Simulation summary

- cubic YScMgAg [F-43m]: r2SCAN meta-GGA unscreened plasma energy of free electrons 3.96 eV, lowest plasmon 11.16 eV, plasmonic quality −ε1/ε2 at 633 nm 0.09, sunlight absorbed by an opaque piece 46 %, daylight through a 10 nm film 43 %, mean interband ε2 from 800 to 2500 nm 22
- rhombohedral PdTe2 [R-3m]: r2SCAN meta-GGA volume 27.5 Å³ per atom [experiment: PdTe2 (P-3m1): volume = 23.90 Å³/atom (113 K, diffraction)]
- orthorhombic Sn3Te2Se [Pnma]: r2SCAN+rVV10 energy of formation -0.33 eV per atom
- trigonal La3PdGa5O14 [P321]: r2SCAN meta-GGA field gradient Vzz (La) -10.8 ×10²¹ V/m², field gradient's asymmetry (La) 0.87, quadrupole coupling size (La) 53.9 MHz, highest NQR line (La) 10.6 MHz
- rhombohedral Ba3SrZn2W2O12 [R3m]: r2SCAN + SOC valence spin splitting 0.00 meV, conduction spin splitting 0.00 meV
- La2AuSn [P21/m]: r2SCAN meta-GGA resistivity times mean free path along worst axis 38.6 ×10⁻¹⁶ Ω m², spin polarisation of current 20 %
- Li8Sn11RuBr32 [P1]: HSEsol volume 29.4 Å³ per atom
- Zr2Hg [I4/mmm]: r2SCAN meta-GGA density 9.59 g/cm³, energy above competing phases 35 meV/atom, cohesive energy 4.13 eV/atom, states at Fermi level 0.96 per eV per atom
- orthorhombic HfNbCr [Imma]: r2SCAN meta-GGA shear modulus 49.6 GPa, Young's modulus 132 GPa, Poisson ratio 0.33, density 9.98 g/cm³, hydrostatic bulk modulus 125 GPa, universal anisotropy index 0.20
- monoclinic Ca2YNbO6 [P21/c], conduction-band electrons: HSE06 + SOC Seebeck coefficient at 900 K (doping 1e+18 per cm³) -763 μV/K, Seebeck coefficient at 900 K (doping 1e+19 per cm³) -565 μV/K, Seebeck coefficient at 900 K (doping 1e+20 per cm³) -370 μV/K, Seebeck coefficient at 900 K (doping 1e+21 per cm³) -190 μV/K
- spinel CdIn2O4 [Fd-3m]: HSE06 hybrid DFT volume 14.0 Å³ per atom [experiment: volume = 13.75 Å³/atom (diffraction)]
- hexagonal La3Mg3Pd2In [P-62m]: r2SCAN meta-GGA states at the Fermi level 0.56 per eV per atom
- cubic ZnCo2Se4 [Fd-3m], conduction-band electrons: HSE06 + SOC Seebeck coefficient at 900 K (doping 1e+18 per cm³) -335 μV/K, Seebeck coefficient at 900 K (doping 1e+19 per cm³) -562 μV/K, Seebeck coefficient at 900 K (doping 1e+20 per cm³) -379 μV/K, Seebeck coefficient at 900 K (doping 1e+21 per cm³) -188 μV/K
- monoclinic Li3PuTi2S6 [C2/m]: r2SCAN meta-GGA net moment 0.00 μB per atom
- (GaxAl1−x)2Se3 (x = 0.95) [Cc], randomly mixed alloy: HSE06 hybrid DFT gaps to the conduction edge at other points (near k = (0.36, 1, −0.37)) 2.45 eV
- (010) monoclinic CaAg2ZnF8 surface [C2/m], 6.9 Å thick film: HSE06 hybrid DFT surface electron affinity 8.40 eV